DFT results

SrCu6Al6 (Immm) by r2SCAN => elastic stiffness constant C11 211 GPa, elastic stiffness constant C12 50.1 GPa, elastic stiffness constant C13 60.0 GPa, elastic stiffness constant C22 242 GPa, elastic stiffness constant C23 25.2 GPa, elastic stiffness constant C33 225 GPa
ordered Hf0.5Ti0.5Ta0.5Nb0.5 (P4mm, no. 99) by r2SCAN => density of states at the Fermi level 1.14 per eV per atom
U4LuO4S5 (I4/mmm, no. 139) by r2SCAN => average volume per atom 18.0 A^3/atom [measured: volume = 17.65 Å³/atom (diffraction)]
MgS (R3m, no. 160), hydrogen in an interstitial position, at the chemical potential limit most favorable to the defect by r2SCAN with HSE06 band edges => formation energy (charge +1, Fermi level at VBM) -0.20 eV, formation energy (charge 0, Fermi level at VBM) 2.83 eV, formation energy (charge -1, Fermi level at VBM) 4.69 eV
BaTiO3 (Amm2) by PET-OMat-S (machine-learned potential) => average volume per atom 13.6 A^3/atom [measured: volume = 12.85 Å³/atom (diffraction)]
SnF4 (I4/mmm, no. 139), oxygen at the fluorine position, 4c site (0, 0.5, 0), most favorable growth conditions for this defect by r2SCAN+rVV10 with HSE06 band edges (remark: further charges may be stable) => formation energy (charge +2, Fermi level at VBM) -0.57 eV, formation energy (charge +1, Fermi level at VBM) 0.79 eV, formation energy (charge 0, Fermi level at VBM) 2.03 eV, formation energy (charge -1, Fermi level at VBM) 5.44 eV
ZnSrAsO (P-3m1, no. 164), T/K = 300 by r2SCAN => lattice thermal conductivity along the a axis within a single 100 nm grain 5.7 W/(m·K), phonon thermal conductivity in the b direction inside one 100 nm grain 5.7 W/(m·K), lattice thermal conductivity κL of an individual 100 nm crystallite along the c axis 2.8 W/(m·K)
C10H16O4S2 (P-1, no. 2) by r2SCAN+rVV10 => electron m* at 13° relative to [1−1−1] 1.8 mₑ, electron m* at 17° relative to [1−11] 6.9 mₑ, electron m* at 16° relative to [11−1] 8.8 mₑ
Cu2Cr2O7 (C2/c) by r2SCAN+U => Fermi-level spin polarization -100 %
PuLi2F6 (P-31m, no. 162) by r2SCAN => magnitude of the Pu spin magnetic moment with spin-orbit coupling 3.36 Bohr magnetons, net spin moment μS from a spin-orbit calculation 3.84 μB per formula unit
CsCl-type BaO by mTASK => CBM effective mass 0.46 mₑ [measured: BaO (phase not stated): electron mass = 0.59 m_e (600 K, Hall mobility)]
SnMgO2 (I4mm, no. 107) by rev-vdW-DF2 => calculated energy gap 1.85 eV